Compound, Space group, Method, Remark, Volume [Å^3/atom], measured
ZnFeAl₂Te₆, #3, r2SCAN+rVV10, -, 29, -
cubic Laves phase PuNi₂, -, PBEsol, doubtful, 14, volume 15.29 Å³/atom (diffraction)
Tl₃HSe₂O₈, #12, r2SCAN, -, 17, -
CuGaSeTe, #24, r2SCAN, -, 25, -
IrRh₂Pt, #119, PBEsol, -, 14, -
Au₅In₄, #12, r2SCAN, -, 21, -
Mn₂Ni₅As₃, #36, r2SCAN, -, 13, -
Hg₂SeTe, #24, MACE-MPA-0 (machine-learned potential), -, 34, -
InGa₅NPAs₄, #25, PBEsol, -, 21, -
SrBiUO₂, #107, r2SCAN, -, 22, -
CaGaSi, #74, PBEsol, -, 19, -
MnSn₂SbS₅, #36, r2SCAN+rVV10, -, 24, -
CuCoBr₄, #82, r2SCAN+U+rVV10, -, 28, -
V2CSb, P63/mmc, r2SCAN+D3(BJ)-ATM, -, 13, -
BiNiTaO6, P42nm, r2SCAN+U, -, 12, -
Rb₂AsCl₅, #107, r2SCAN+rVV10, -, 30, -
AuP10, P-1, r2SCAN+rVV10, -, 21, -
InNbF₆, #148, r2SCAN, -, 19, -
Na2Hg2TeSe, C2/m, r2SCAN+SOC, -, 31, -
LaVP₂, #54, r2SCAN+rVV10, -, 20, -
K2U2PuSe6, C2/m, r2SCAN+rVV10, -, 32, -
C₁₂H₁₄AgF₆N₆P, #15, r2SCAN+rVV10, -, 9, -
manganese germanium phosphide (MnGeP₂), #122, revTPSS, -, 20, -
cadmium metagermanate (CdGeO₃), #167, r2SCAN, -, 10, CdGeO3 (C2/c): volume 13.41 Å³/atom (diffraction)